{"compound": "orthorhombic intermetallic TaNiPt", "space_group": "Pbcm", "method": "r²SCAN", "heat of formation [eV atom⁻¹]": -0.5}
{"compound": "hexagonal ordered Rb0.5K0.5Te", "space_group": "P-62m", "method": "r²SCAN", "heat of formation [eV atom⁻¹]": -1.0}
{"compound": "L21 Co2FeGe", "method": "r²SCAN", "heat of formation [eV atom⁻¹]": -0.2, "experiment": "formation enthalpy -46 kJ/mol, or -0.12 eV per atom (at 298 K, by direct synthesis calorimetry)"}
{"compound": "Pb2CSn", "space_group": "P-4m2", "method": "GGA-PBEsol", "heat of formation [eV atom⁻¹]": 0.9}